Simulation summary

When monoclinic Br8CrKPb2 (space group P2/m) is calculated with r2SCAN+U+rVV10, the formation energy is -1.11 eV/atom.

We ran r2SCAN on tetragonal AlIn2Mg9 (space group P4/mmm) and found that its width of hyperbolic range is 0.00 eV and its mean interband ε2 from 800 to 2500 nm is 46.

We ran r2SCAN+rVV10 on EuZn2Sb2 (space group P-3m1) and found that its unscreened plasma energy of free electrons is 1.55 eV, its least unscreened plasma energy over polarisations is 0.88 eV, its lowest plasmon is 13.30 eV, its sunlight absorbed by an opaque piece is 60 %, its daylight through a 10 nm film is 28 % and its width of hyperbolic range is 0.00 eV.

We ran r2SCAN+rVV10 on orthorhombic Ca2Ge(100) with a perovskite Ti3AlC(100) overlayer (remark: this method failed a lab check: work of separation) and found that its work of separation is 1.58 J/m².

We ran r2SCAN+rVV10 on Ac4IrBr5 (space group Immm) and found that its plasma frequency is 2.02 eV, its rms Fermi velocity is 3.81 ×10⁵ m/s, its resistivity times mean free path is 50.2 ×10⁻¹⁶ Ω m², its lowest plasma frequency is 0.65 eV, its highest plasma frequency is 3.32 eV and its resistivity times mean free path along best axis is 19.1 ×10⁻¹⁶ Ω m².

We ran r2SCAN with HSE06's shift on a-Si0.52B0.28K0.2O1.56 (remark: a learned potential made the glass) and found that its calculated Tauc gap is 6.72 eV and its refractive index at 633 nm is 1.469.

We ran r2SCAN on chalcopyrite As2GeMg (T/K = 600) and found that its cubic forces at classical thermal displacements percent of harmonic is 25, its four phonon percent of heat carrying phonons scattering is 17 and its tunnelling percent of conductivity is 2.

We ran r2SCAN on tetragonal B2C2La (space group P4/mbm) and found that its bulk modulus is 169 GPa.

When monoclinic O4PbTc (space group P21/c) is calculated with r2SCAN, the volume is 15.2 Å³/atom.

We ran r2SCAN+U on monoclinic CaO12P3TiW (space group Cc) and found that its site moments (Ti) is -0.70 μB and its site moments (W) is 0.93 μB.

When cubic AlGeNi (space group F-43m) is calculated with PBEsol, the formation energy is -0.45 eV/atom.

When monoclinic FLiO3S (space group C2/m) ((001)-plane biaxial strain: +1.5%, cell clamped out of plane) is calculated with r2SCAN+D3(BJ), the lowest optical phonon at the zone centre (negative if imaginary) is 15.99 cm⁻¹.

We ran r2SCAN+rVV10 on orthorhombic AuCeFrSe3 (space group Cmcm) and found that its formation energy is -1.40 eV/atom.

We ran r2SCAN with HSE06 band edges on the FeGe/diamond(001) interface (remark: this method failed its lab check) and found that its electron barrier is 4.43 eV and its hole barrier is 0.86 eV.

When cubic N4Ti3V (space group Pm-3m) is calculated with r2SCAN (remark: metallic, and in good metals electrons carry most of the heat), the bulk over shear modulus is 1.43, the longitudinal sound speed is 10.0 km/s, the transverse sound speed is 6.04 km/s, the mean sound speed is 6.68 km/s, the Debye temperature is 942 K and the minimum lattice thermal conductivity is 2.8 W/(m K).

When monoclinic MgO10P2V2 (space group C2/m) is calculated with r2SCAN+U, the magnetic moment is 0.00 μB/atom.

When a Sb_Te center in orthorhombic O7SeTe2 (space group Pmn21) (in equilibrium with the host's decomposition products) is calculated with r2SCAN+rVV10 with HSE06 band edges, the formation energy with Fermi level in mid gap is 0.69 eV.

When Tl3Cu3Ta2S8 (space group C2) is calculated with r2SCAN+rVV10, the shear modulus is 12.5 GPa, the Young's modulus is 32.2 GPa, the Poisson ratio is 0.29, the density is 6.19 g/cm³, the hydrostatic bulk modulus is 23.6 GPa and the universal anisotropy index is 1.9.

When TiAl3-type Ga3Nb is calculated with HSE06, the volume is 15.7 Å³/atom. Measurements on it find a volume of 15.69 Å³/atom (diffraction).

When monoclinic As4CaHfLa2 (space group P2/m) is calculated with r2SCAN+rVV10, the elastic constant (C11) is 142 GPa, the elastic constant (C12) is 39.7 GPa, the elastic constant (C13) is 54.1 GPa, the elastic constant (C22) is 136 GPa, the elastic constant (C23) is 52.8 GPa and the elastic constant (C33) is 125 GPa.

We ran r2SCAN+rVV10 on rhombohedral K3Nd3PaS8 (space group R-3m) and found that its nearest neighbours (Pa–S) is 2.75 Å, its nearest neighbours (Nd–S) is 2.85 Å and its nearest neighbours (K–S) is 3.21 Å.

We ran r2SCAN on nickel containing dissolved chromium at 600 kelvin and found that its free energy of segregation to grain boundaries is -0.170 eV, its segregation energy at the deepest site is -0.209 eV and its volume added per dissolved atom is 2.39 Å³.

When the 2D heterostructure CaI2/ZrNCl is calculated with r2SCAN+rVV10, the binding energy is 9.46 meV/Å², the spacing is 3.62 Å and the interface dipole is 0.0166 eV.

When CaLaPtGe2 (space group C2/m) is calculated with r2SCAN, the permittivity at 633 nm (ε1) is 3.3 and the permittivity at 633 nm (ε2) is 13.

We ran r2SCAN on orthorhombic KLiMoO4·H2O (space group Pbca) and found that its mean Bader basin volume (K) is 20.1 Å³, its mean Bader basin volume (Li) is 3.0 Å³, its mean Bader basin volume (Mo) is 11.2 Å³, its mean Bader basin volume (O) is 18.5 Å³ and its mean Bader basin volume (H) is 1.6 Å³.

When a Si_Al center in orthorhombic AlNOZn (space group Pmc21) (in equilibrium with the host's decomposition products) is calculated with r2SCAN with HSE06 band edges, the formation energy with Fermi level at valence band top (charge +1) is -1.15 eV and the formation energy with Fermi level at valence band top (charge 0) is 2.25 eV.

When beta-BaMo2O9Te is calculated with r2SCAN shifted to the HSE06 gap, the refractive index at long wavelengths is 2.17, the electronic permittivity is 4.71, the refractive index at 589 nm is 2.25, the birefringence at long wavelengths is 0.118, the birefringence at 589 nm is 0.140 and the Abbe number is 21. In the lab, it shows a size of the birefringence of 0.97 (β, monoclinic, single crystal, at 499654 nm, size of n_z - n_y (dielectric axes), n_y larger, at 0.6 THz, terahertz time-domain spectroscopy).

We ran r2SCAN on a B_i center in a-O0.6In0.4 (average over sites, Fermi level at the valence band maximum, chemical potential of B set to α-rhombohedral boron) (remark: the same calculation in HSE06 failed its lab check; a learned potential made the glass) and found that its formation energy (charge +3) is -7.46 eV.

We ran r2SCAN+rVV10 on amorphous Si19In14As7Se60 (remark: a learned potential made the glass) and found that its mean Born charge (As) is 0.56 e, its mean Born charge (In) is 2.72 e, its mean Born charge (Se) is -1.43 e and its mean Born charge (Si) is 2.28 e.

We ran r2SCAN+D3(BJ) on Na3AuI2 (space group I4/mmm) and found that its calculated smallest direct gap is 3.280 eV.

When amorphous Si50Mg27Al23 oxide is calculated with r2SCAN+rVV10 (remark: a learned potential made the glass; this method failed its lab check; its conductivities tend to be low), the Allen-Feldman thermal conductivity (100 K) is 0.490 W/(m K), the Allen-Feldman thermal conductivity (150 K) is 0.711 W/(m K), the Allen-Feldman thermal conductivity (200 K) is 0.867 W/(m K), the Allen-Feldman thermal conductivity (250 K) is 0.976 W/(m K), the Allen-Feldman thermal conductivity (400 K) is 1.16 W/(m K) and the Allen-Feldman thermal conductivity (500 K) is 1.23 W/(m K).

When orthorhombic AgB2Ti2 (space group Cmmm) is calculated with r2SCAN, the lowest optical phonon at the zone centre (negative if imaginary) is 145.5 cm⁻¹.